Within DFT-r2SCAN, tetragonal CrMn₂Ni₉ (#123) is found to have a wavelength of the reflectance dip of 700 nm and a reflectance at the dip of 51 %.
Cu3VO3 (P21) was studied in r2SCAN+U, where its E_f equals -1.13 eV atom⁻¹.
tetragonal HfN₂Sr (#122) was studied in DFT-r2SCAN, where its hull distance equals 75 meV per atom, its cohesive energy equals 5.97 eV atom⁻¹, its density equals 6.94 g cm⁻³ and its formation energy with SOC equals -1.542 eV atom⁻¹.
Within HSE06 with spin–orbit coupling, electron transport in chalcopyrite-ordered In₀.₅Ga₀.₅As is found to have a thermoelectric power at 300 K and a carrier density of 1e+18 cm⁻³ of -130 μV K⁻¹ and a thermoelectric power at 300 K and a carrier density of 1e+19 cm⁻³ of -39 μV K⁻¹.
Within DFT-r2SCAN, Li4RhSnO6 (C2) is found to have a hole effective mass along the a axis of 2.0 m_e, a hole effective mass mh* normal to the (001) plane of 7.8 m_e and a hole effective mass along b of 8.5 m_e.
Within r2SCAN+U, triclinic ordered Na₁.₅Li₁.₅MnCO₇P (#1) is found to have a hull distance of 30 meV per atom and a density of 2.90 g cm⁻³.
K2NiF4-type CoLaO₄Sr (#107) was studied in r2SCAN+U, where its Vzz at the Sr nucleus equals -2.14 ×10²¹ V/m², its quadrupole asymmetry parameter for strontium equals 0.00, its magnitude of e²qQ/h at the Sr site equals 15.8 MHz, its highest NQR transition frequency for Sr equals 2.64 MHz, its Vzz at the La nucleus equals -8.44 ×10²¹ V/m² and its quadrupole asymmetry parameter for lanthanum equals 0.00.
orthorhombic Cu₂Mg₃Ni (#65) was studied in DFT-r2SCAN, where its bare intraband plasma frequency ħω_p equals 7.08 eV, its minimum unscreened plasma energy over polarizations equals 6.86 eV, its lowest plasmon excitation energy equals 13.76 eV, its quasi-static Q_LSPR (−ε1/ε2) at 633 nm equals 0.52, its absorptance averaged over the solar spectrum in the opaque limit equals 24 % and its visible light transmission (VLT) through a 10 nm film equals 20 %.
Within DFT-r2SCAN, monoclinic Au₂Pd₂Zn₇ (#12) is found to have a closest Zn–Zn contact distance of 2.39 angstrom, a nearest-neighbour Pd–Zn distance of 2.58 angstrom and a nearest-neighbour Au–Zn distance of 2.65 angstrom.
Ba3Al2MoO8 (P-3m1) was studied in r2SCAN+U, where its VB1–VB2 splitting in the spin channel of the VBM equals 0.11 eV.
hexagonal In₃RhSc₃Si₂ (#189) was studied in DFT-r2SCAN, where its wavelength of the reflectance dip equals 530 nm and its reflectance at the dip equals 47 %.
Electron transport in orthorhombic Ba₄OP₂ (#64) was studied in r2SCAN with spin–orbit coupling, where its (S²σ/τ)_max at T = 900 K subject to abs(S) ≥ 100 μV/K equals 16 ×10¹⁰ W/(m K² s).
GaAl4N5 (I4/m) was studied in DFT-PBEsol (remark: doubtful), where its directionally averaged hole effective mass (harmonic mean) equals 0.586 m_e.
the orthorhombic GaNOZn(010) surface (#26) (5.6 Å thick layer) was studied in HLE17, where its valence band maximum below the vacuum level equals 6.79 eV.
Measurements on undoped Ca4Bi6O13 (Amm2) find a band gap of 2.82 eV (powder, diffuse reflectance). Within DFT-HSE06, a neutral O vacancy (site 1 of 5) in Ca4Bi6O13 (Amm2) (46-atom cell) is found to have a theoretical width of the largest electronic gap close to EF of 1.956 eV and a theoretical HOMO-LUMO gap of 1.956 eV.
Within DFT-r2SCAN, tetragonal CaGa₉Sc₂ (#123) is found to have a number of 3d electrons per scandium atom in filled states of 2.1, an occupied Sc 3d band centre relative to EF of -2.25 eV, a number of 4s electrons per gallium atom in filled states of 1.2, an occupied Ga 4s band centre relative to EF of -6.13 eV, a number of 4p electrons per gallium atom in filled states of 2.1 and an occupied Ga 4p band centre relative to EF of -3.52 eV.
orthorhombic CuScSrTe₃ (#63) was studied in r2SCAN+rVV10, where its hull distance equals 0.0 meV per atom, its cohesive energy equals 4.27 eV atom⁻¹, its density equals 5.83 g cm⁻³ and its formation energy with SOC equals -1.299 eV atom⁻¹.
GaBNAs (P-6m2) was studied in MS0, where its average electron effective mass equals 0.12 m_e.
Within DFT-r2SCAN, orthorhombic GaPd₄Sc₂Si (#38) is found to have an elastic stiffness constant C44 of 82.0 GPa, an elastic stiffness constant C55 of 49.2 GPa and an elastic stiffness constant C66 of 74.2 GPa.
Within DFT-HSE06, the As vacancy (VAs) in orthorhombic AsMgPSn (#24) is found to have a (0/+1) defect level above the top of the valence band of 0.64 eV, a donor ionization energy (0/+1) of 1.07 eV, an acceptor ionization energy (-1/0) of 0.88 eV and a (-1/0) defect level below the bottom of the conduction band of 0.83 eV.
monoclinic S₂Se₂SnW (#12) was studied in rVV10, where its N(E) within ~0.2 eV of EF equals 0.433 states/eV per atom.
Within DFT-r2SCAN, Ca2Rh2Ge (Fdd2) is found to have an elastic stiffness constant C44 of 27.2 GPa, an elastic stiffness constant C55 of 27.6 GPa and an elastic stiffness constant C66 of 32.8 GPa.
Within r2SCAN with the coupling to phonons, ZrNbCu (P4/nmm) (spin-orbit: if heavy) is found to have a Sommerfeld constant from r2SCAN with any spin-orbit coupling correction included of 10.03 mJ/(mol K²).
tetragonal NbRuTa₂ (#123) (biaxial ε∥ = -2.25%, (100) plane) was studied in HSEsol+SOC, where its minimum optical phonon frequency ω_min at the Γ point (imaginary modes negative) equals 130.9 cm^-1.
KAmSe4 (P4/nbm) (at 300 K) was studied in r2SCAN+rVV10 (remark: metallic, and in good metals electrons carry most of the heat; the lattice part leaves out scattering by electrons, so may be too high), where its κ_lat equals 1.9 W/(m·K), its κ_lat without phonon-isotope scattering equals 1.9 W/(m·K), its lattice thermal conductivity κL for 100 nm grains equals 1.4 W/(m·K), its thermal diffusivity α (lattice only) equals 1.3 mm²/s, its isochoric volumetric heat capacity equals 1.48 MJ/(m³ K) and its heat-capacity-weighted anharmonic phonon linewidth as a percentage of frequency equals 2.1.
Within DFT-r2SCAN, cubic H₈MgNa₆ (#225) is found to have an E_f of -0.29 eV atom⁻¹.
orthorhombic Ge₃La₃Si (#44) was studied in DFT-r2SCAN, where its Re(ε) at 633 nm equals 2.9 and its imaginary part of the dielectric function at 633 nm equals 14.
monoclinic FeLi₂O₄Ti (#9) was studied in DFT-r2SCAN, where its TN equals 382 K, its magnetic ordering temperature in the mean-field approximation equals 528 K, its asymptotic Curie temperature equals -486 K, its magnon band width equals 73 meV and its highest magnon speed equals 27 km/s.
Within DFT-r2SCAN, rhombohedral CGaMn₂ (#166) is found to have a bare intraband plasma frequency ħω_p of 2.53 eV, a minimum unscreened plasma energy over polarizations of 1.93 eV, a lowest plasmon excitation energy of 13.18 eV, an absorptance averaged over the solar spectrum in the opaque limit of 44 %, a visible light transmission (VLT) through a 10 nm film of 16 % and a width of the hyperbolic region of 0.00 eV.
A Hg antisite on the S site (HgS) in orthorhombic Hg₂MgS₃ (#36) (Wyck. 8b, frac. coords. 0.16 0.33 0.88) was studied in r2SCAN+rVV10 with HSE06 band edges (remark: further charges may be stable), where its (0/+2) defect level above the top of the valence band equals 1.53 eV and its (0/+2) defect level below the bottom of the conduction band equals 0.22 eV.
Cmcm BaCu4S3(010) on I4/mmm Sr2TiO4(001) was studied in r2SCAN+rVV10 with HSE06 band edges, where its VBO (BaCu₄S₃ relative to Sr₂TiO₄) equals 2.02 eV and its CBO (BaCu₄S₃ relative to Sr₂TiO₄) equals -0.65 eV.
Within DFT-r2SCAN, trigonal As₃GeHf₄ (#164) is found to have a product of resistivity and electron mean free path along the least favourable axis of 40.6 ×10⁻¹⁶ Ω m².